amorphous Hf54Sr25Nb21 oxide / r2SCAN+rVV10 (remark: a learned potential made the glass) / density (d) 6.924 g cm⁻³ / modulus of elasticity in tension 85.770 GPa / average coordination number of the cations 6.182 / average distance between bonded atoms 2.201 Å / energy of formation -3.463 eV per atom
orthorhombic WNb11 in No. 65 / r2SCAN / volume per atom 17.8 Å^3/atom
tetragonal Ru2MgP2 in No. 139 / r2SCAN / interband contribution to ε2 at 0.5 eV 30 / interband contribution to ε2 at 0.75 eV 15 / interband contribution to ε2 at 1 eV 14 / interband contribution to ε2 at 1.25 eV 14 / interband contribution to ε2 at 1.5 eV 13 / interband contribution to ε2 at 2 eV 12
R-3m PtTe(0001) on Pm-3m HoRh(110) / r2SCAN+rVV10 / W_sep 1.94 J m-2 / shortest interatomic distance across the interface 2.59 Å / work function difference (film minus the substrate) 0.89 eV
hexagonal CoMnGe in No. 189 / r2SCAN / saturation magnetisation μ_0M_s 1.39 T / spin polarization at the Fermi level 58 % [experiment: CoMnGe (Pnma): saturation moment per atom 1.387 μB (polycrystal, 5 K, SQUID magnetometry)]
hexagonal ZnZr5Sb3 in No. 193 / r2SCAN / phonon cutoff energy 32 meV
orthorhombic Cu2GeSe3 (copper germanium selenide) in No. 36, -0.5% isotropic strain within the (010) plane / PBEsol / volume per atom 21.2 Å^3/atom [experiment: unstrained Cu2GeSe3 (Cc): volume 21.48 Å³/atom (293 K, diffraction)]
monoclinic MgSb2F12 (magnesium hexafluoroantimonate) in No. 5 / r2SCAN+rVV10 and r2SCAN (remark: signs depend on the cell's orientation) / piezoelectric coefficient d34 -0.9 pC/N / piezoelectric coefficient d36 0.5 pC/N
tetragonal Bi2EuO4Br in No. 123 / r2SCAN / m*_DOS (electrons) 11 m0 / Nc at room temperature 8.8e+20 cm⁻³ / separation between the lowest conduction band and the next one of the same spin 0.85 eV / hole eff. mass 5.6 m0 / mdh* 5.7 m0 / Nv at room temperature 3.4e+20 cm⁻³
cubic AlNiPtRu in No. 216 / HSEsol / calculated band-gap energy 0.00 eV
PuF4 in Fmmm / r2SCAN+rVV10 / net magnetic moment μ 0.00 μB per atom
tetragonal CuZrSiAs in No. 129 / HSE06+SOC / intrinsic electrical conductivity divided by the relaxation time at room temperature 250 ×10¹⁸ per Ω m s / intrinsic electrical conductivity divided by the relaxation time at 600 K 250 ×10¹⁸ per Ω m s / intrinsic electrical conductivity divided by the relaxation time at 900 K 240 ×10¹⁸ per Ω m s
cubic Mo2Ta in No. 227 / PBEsol / volume per atom 16.6 Å^3/atom
tetragonal AgYTe2 in No. 113 / r2SCAN+rVV10 / maximum directional lattice thermal conductivity at room temperature from the Boltzmann transport equation with r2SCAN 1.14 W/mK
D022 Pd3Nb / HSE06 (remark: without LO-TO splitting) / ω_max(Γ) 213 1/cm
trigonal Ga2MnV3C2 in No. 156 / r2SCAN / G 120 GPa / modulus of elasticity in tension 292 GPa / transverse contraction ratio 0.22 / theoretical density 6.57 g cm⁻³ / inverse volume compressibility 173 GPa / universal elastic anisotropy index 0.09